Calculated properties

Compound	Space group	System	expt.	Method	Result
Y3Mg2RhIr2In	Amm2	-	-	DFT-r2SCAN	real part of the dielectric function at 633 nm -2.2; ε2 at 633 nm 19
Pt5GaSn	P4/mmm	-	-	DFT-r2SCAN	ΔHf -0.42 eV/atom
h-BN	-	N_{B}–Be_{B} complex	-	DFT-HSE06	Eb (positive means attraction) for Fermi energy at mid-gap 0.74 eV; Eb (positive means attraction) for neutral defects 2.83 eV
K2AgFeCl6	P21/c	-	-	r2SCAN+U+rVV10	me* (DOS) 3.0 mₑ; electron effective density of states (Nc) at 300 K 1.3e+20 cm^-3; energy offset of the next same-spin conduction band 0.11 eV; effective mass of holes 1.0 mₑ; mh* (DOS) 2.0 mₑ; Nv at 300 K 7.1e+19 cm^-3
La6AlGe2	Immm	-	-	DFT-r2SCAN	elastic stiffness constant C11 71.5 GPa; elastic stiffness constant C12 23.8 GPa; elastic stiffness constant C13 25.6 GPa; elastic stiffness constant C22 70.1 GPa; elastic stiffness constant C23 27.1 GPa; elastic stiffness constant C33 74.4 GPa
W3Cr2	P4/mmm	(110) surface, 8.6 Å film	-	HSEsol	computed band gap Eg 0.00 eV
HfSiP	P4/nmm	-	-	DFT-r2SCAN	Bader volume averaged over Hf sites 12.7 Å3; Bader volume averaged over Si sites 17.2 Å3; Bader volume averaged over P sites 20.2 Å3
α-ZnP2	-	-	band gap = 2.21 eV (optical spectra)	DFT-r2SCAN	computed band gap Eg 1.63 eV